r2SCAN run on Ni3GeSi(11-20) (space group P-6m2, No. 187), film thickness 11.4 Å finished: surface energy γ = 1.70 J/m2
r2SCAN+rVV10 run on TcCl4 (space group Pbca, No. 61) finished: E_form = -1.04 eV/atom
r2SCAN+rVV10 run on LiSiH6I (space group P1) finished: Vzz(Li) = 0.13 ×10²¹ V/m², electric field gradient asymmetry η at the lithium nucleus = 0.09, magnitude of CQ(Li) = 0.126 MHz, highest-frequency Li NQR line = 0.063 MHz, Vzz(Si) = 0.66 ×10²¹ V/m², electric field gradient asymmetry η at the silicon nucleus = 0.97
r2SCAN0 run on Ca2AlTaO6 (space group P21/c) finished: unit-cell parameter a = 5.339 Å, cell length b = 5.394 Å, c = 9.257 Å, β angle = 125.09 deg
r2SCAN+rVV10 run on InGeSe (space group R-3m, No. 166) finished: E_form = -0.43 eV/atom
r2SCAN run on NaHg2AlF8 (space group C2/m, No. 12) finished: ⟨q_Bader⟩(Na) = 0.91 e, ⟨q_Bader⟩(Hg) = 1.37 e, ⟨q_Bader⟩(Al) = 2.64 e, ⟨q_Bader⟩(F) = -0.79 e
PBEsol + spin-orbit coupling run on V2WMo2 (space group R-3m, No. 166) finished: phonon energy ħω below which 50% of the resistivity ρ(77 K) arises = 22 meV
PBEsol run on Sn5GeSi3C (space group Cm, No. 8), biaxial ε∥ = -4.5%, (001) plane finished: lowest optical phonon frequency at Γ (imaginary shown as negative) = 40.57 1/cm
r2SCAN run on Hf10Ga6C (space group P-31m, No. 162) finished: Vzz(Ga) = 6.10 ×10²¹ V/m², electric field gradient asymmetry η at the gallium nucleus = 0.05, magnitude of CQ(Ga) = 25.2 MHz, highest-frequency Ga NQR line = 12.6 MHz, Vzz(C) = -0.25 ×10²¹ V/m², electric field gradient asymmetry η at the carbon nucleus = 0.00
r2SCAN run on m-LaNbO4, -1.6% strain applied along the [001] axis finished: average volume per atom = 13.9 Å^3/atom [measured: unstrained LaNbO4 (C2/c): volume = 13.95 Å³/atom (diffraction)]
r2SCAN + spin-orbit coupling run on In2Ga3As3S3 (space group Pmm2), electrons finished: maximum PF/τ at 300 K = 1.8 ×10¹⁰ W/(m K² s), maximum PF/τ at 600 K = 7.2 ×10¹⁰ W/(m K² s), maximum PF/τ at 900 K = 17 ×10¹⁰ W/(m K² s)
r2SCAN run on AlBNP (space group Pmc21), +1% biaxial strain in the (001) plane finished: average volume per atom = 11.7 Å^3/atom
r2SCAN run on HfCu2Si2 (space group I4/mmm, No. 139) finished: electronic DOS in a window of about ±0.2 eV centered on the Fermi energy = 0.229 states/eV per atom, direction-averaged Drude plasma frequency = 3.213 eV, ħω_p,ab = 3.414 eV, c-axis unscreened plasma energy = 2.766 eV, bulk resistivity × MFP, directional mean = 26.26 10⁻¹⁶ Ω m², basal-plane ρλ = 23.25 10⁻¹⁶ Ω m²
HSE06 run on CdZn2S3 (space group Cc, No. 9), point defect Al(Zn), at (0.0, 0.42, 0.0), Wyckoff 4a finished: (+/0) defect level above the top of the valence band = 2.79 eV, (+/0) defect level below the bottom of the conduction band = 0.03 eV
HSE06 + spin-orbit coupling run on Hg0.25Mg0.75S0.75Se0.25/GaAs interface, pseudomorphic on GaAs(110) finished: VBO (first layer relative to the second layer) = -1.534 eV, theoretical band gap of the first layer = 2.541 eV, theoretical band gap of the second layer = 1.304 eV
PBEsol run on CuInGeO4 (space group Cc), Ga substituting for Ge, 1 in 4 finished: energy of substitution = -0.23 eV